Computed values

Measurements on unstrained LiI (Fm-3m) find a static permittivity of 16.85.
Task: estimate the DFT-PBEsol result for LiI (P63mc) (-1.5% biaxial strain in the (0001) plane).
Answer: static dielectric constant ε$_0$ 4.9

Q: What does DFT-PBE give for a (100)-oriented YAl$_3$N$_4$ surface (C2/m, no. 12) (4.9 Å film) (remark: doubtful: the gap is so narrow that the bands may be crossed or inverted)?
A: The calculated energy band gap is 0.06 eV.

Task: estimate the r2SCAN+U+V (U and V by linear response) result for CoMn$_2$F$_6$ (P-31m, no. 162) (element: Mn).
Answer: maximum atomic moment m$_{max}$ within r²SCAN+U+V 4.29 μ_B

Q: What does PET-OMat, on slabs that it relaxed and DFT didn't give for EuCu2Te2 (P-3m1) (face: (0 0 1))?
A: The ⟨γ⟩_Wulff (MLIP-only slab relaxation) is 0.13 J m-2, the area fraction of the dominant facet family in the Wulff shape (slabs relaxed by MLIP only) is 56 %, the equilibrium crystal shape (ECS) flatness with MLFF-only slab relaxation is 2.03, the elongation of the equilibrium crystal habit, based on surface slabs optimised with a machine-learned potential alone is 1, the Wulff shape sphericity from slabs relaxed only with a machine-learned potential is 0.78 and the {001} facet fraction in the Wulff construction (MLIP-relaxed slabs, no DFT relaxation) is 44 %.

Q: What does DFT-r2SCAN give for Ba3Bi2TeO9 (C2)?
A: The net spin moment is 0.00 Bohr magnetons per atom.

Task: estimate the DFT-PBEsol result for BeZnS$_2$ (R3m, no. 160).
Answer: minimum optical phonon frequency ω$_{min}$ at the Γ point (imaginary modes negative) 110.3 cm-1, average lattice thermal conductivity at 300 K 27.56 W/m-K, c-axis κ$_{lat}$ at 300 K 23.45 W/m-K and average lattice thermal conductivity of the isotopically pure crystal at 300 K 29.83 W/m-K

Task: estimate the DFT-r2SCAN result for BaGe$_2$P$_2$ (P4$_2$mc, no. 105).
Answer: heat of formation -0.63 eV atom⁻¹

Q: What does DFT-r2SCAN give for PdPt$_3$Hg$_2$Te$_6$ (P-3m1, no. 164)?
A: The cell volume per atom is 25.3 Å3/atom.

Q: What does PET-OMat-S (machine-learned potential) give for a substitutional silver impurity at the iridium site (AgIr) in LaIrSi$_3$ (I4mm, no. 107) (1 in 5)?
A: The substitutional energy is 2.71 eV.

Task: estimate the DFT-PBE result for a (11-20)-oriented Zr$_2$Pt$_2$GeSi surface (R3m, no. 160) (8.7 Å film).
Answer: avg. NN distance r$_{NN}$ 2.575 Å, z$_{max}$ − z$_{min}$ of the slab's atomic positions 6.652 Å and minimum atomic pair distance r$_{min}$ 2.459 Å

Q: What does r2SCAN+rVV10 give for MoO$_3$ (P-1, no. 2)?
A: The bulk modulus K is 57 GPa.

Q: What does r2SCAN+rVV10 give for Cs$_2$Hg$_2$ZnPo$_4$ (C222, no. 21)?
A: The bulk modulus K is 19 GPa.

Task: estimate the DFT-PBEsol result for the junction between iridium and the (110) face of GaP.
Answer: interfacial separation energy 5.75 J m-2 and index of interface behaviour S 0.083

Task: estimate the r2SCAN+rVV10 result for CsCl-type NpTe.
Answer: cell volume per atom 28.0 Å3/atom

In the lab, CdCN2 (R-3m) at ambient pressure shows a = 3.532, c = 14.555 Å (diffraction).
Task: estimate the DFT-PBEsol result for CdCN2 (R-3m) (at 10 GPa).
Answer: unit-cell parameter a 3.381 Å, lattice parameter c 14.52 Å, density ρ 5.285 g/cm3, avg. NN distance r$_{NN}$ 1.492 Å, shortest center-to-vertex distance in the N coordination polyhedron 1.227 Å and largest N–ligand distance in the first coordination shell 1.227 Å

Q: What does r2SCAN+rVV10 give for Cu$_3$NbSe$_4$ (I-42m, no. 121)?
A: The static dielectric constant ε$_0$ is 18.5.